Calculated properties

| Formula | Space group | Functional | Remark | Formation energy [eV per atom] | lab value |
|---|---|---|---|---|---|
| Ba10As4O3 | I4/mmm | r2SCAN+rVV10 | - | -1.76 | - |
| Cl4NaTlZn | P2_1/m | r2SCAN+rVV10 | - | -1.57 | - |
| CoSc2 | I4/mcm | PET-OMat (a learned potential that was trained on PBE), at its own relaxed structure and not DFT's | - | -0.26 | formation enthalpy = -80.09 kJ/mol (powder, direct synthesis calorimetry) |
| BaIr2Ga2 | Fddd | r2SCAN | - | -0.65 | - |
| K4Pu3Se8Th | R-3m | r2SCAN+rVV10 | - | -1.85 | - |
| TlInSe2 (thallium indium diselenide) | R3m | r2SCAN | - | -0.65 | - |
| InSe2SnZn3 | R-3m | r2SCAN | - | -0.09 | - |
| Br6LiPa | C2 | r2SCAN+rVV10 | - | -1.62 | - |
| In3Pt | I4/mmm | OFR2 | - | -0.06 | - |
| Ag2GeIn2Se6 | Cc | r2SCAN+D3 | - | -0.46 | - |
| GaIn4P2As3 | Imm2 | vdW-DF-cx | doubtful: it includes the strain energy of another functional's geometry | -0.18 | - |
| AgAlF6Tl2 | Fm-3m | PBEsol | - | -2.33 | - |